According to r2SCAN+U, monoclinic CaLaMnMoO6 in Pc, monoclinic has a bulk over shear modulus of 2.36, a longitudinal sound speed of 6.40 km/s, a transverse sound speed of 3.33 km/s, a mean sound speed of 3.73 km/s, a Debye temperature of 477 K and a minimum lattice thermal conductivity of 1.3 W/(m K).
According to LAK, orthorhombic PdS2 in Pbca, orthorhombic has a calculated band gap of 0.43 eV. Experiment gives it a band gap of 0.7 eV.